Simulation summary

Formula; Space group; Case; experiment; Theory; Remark; Calculated bandgap energy [eV]
Sr₂ZnAs₂ (strontium zinc arsenide); Pmmn; -; -; HSE06; -; 0.82
RbGeAs; P63mc; -; -; HSE06; -; 0.62
Rb₂NiP₂ (rubidium nickel phosphide); Pmma; -; -; HSE06; -; 1.72
copper gallium telluride; P4̄2c; -; CuGaTe2 (phase not stated): band gap 1.23 eV (298 K, direct); HSE06; -; 0.71
Cs3Ho2F9; P63/mmc; -; -; HSE06; 4f levels left out; 8.38
ordered W₀.₅Mo₀.₅Se₂; -; free-standing 2D crystal, uniaxial strain of +0.8% parallel to the shortest primitive vector; -; PBEsol; -; 1.54
Pa-Fe compound Pa₇Fe; Cmcm; -; -; PBEsol; -; 0.00
AlBN₂; Pmc2₁; -; -; TPSS; -; 4.00
low quartz (silica); -; -1.2% uniaxial deformation along [0001]; unstrained SiO2 (quartz, P3121): band gap 9.0 eV (approximate); PBE; -; 5.69
LiCd₂P₂ (lithium cadmium phosphide); I4/mmm; in the LiCu₂P₂ lattice; -; PBE; -; 0.00
CsRbHfI₆ (cesium rubidium hafnium iodide); F4̄3m; -; -; HSE03; -; 2.74
orthorhombic magnesium germanium nitride; -; -; MgGeN2 (Pna21): band gap 4.28 eV (film, optical transmittance); DD-r2SCANH with spin-orbit coupling; -; 4.90
Sr₂ZrTiO₆ (strontium zirconium titanium oxide); P4/mbm; -; -; PBE+U; -; 2.47
O₈SiSn₆; F4̄3m; -; -; HSE06; -; 2.25
chromium(II,III) fluoride; C2/c; -; -; r2SCAN+rVV10; -; 0.76
lanthanum tantalum oxynitride; C2; -; LaTaON2 (phase not stated): optical gap 2.0 eV (powder, diffuse reflectance onset); HSE06; -; 1.92
MgIr3; Imm2; -; -; r2SCAN; -; 0.00
TlCuSe (thallium copper selenide); P4/nmm; -; TlCuSe (P4/nmm): band gap 0.56 eV (polycrystal, doped, Arrhenius fit of Hall carrier density); HSE06; -; 0.39
barium hydride chloride; P4/nmm; -; -; HSE06; -; 4.44
alpha-strontium pyrophosphate; -; -; -; HSE06; -; 6.99
Zr3NbCuAl; C2; -; -; PBE; -; 0.00
AlAsBiIn; R3m; in the InAlAsSb lattice; -; SCAN; -; 0.00
Br₂CdHgI₂; P4̄m2; biaxially strained by -3% in the (001) plane; -; PBE+D3(BJ); -; 1.20
Sc₂TaNbO₈ (scandium tantalum niobium oxide); P2; -; -; GW (G₀W₀@PBEsol); -; 5.40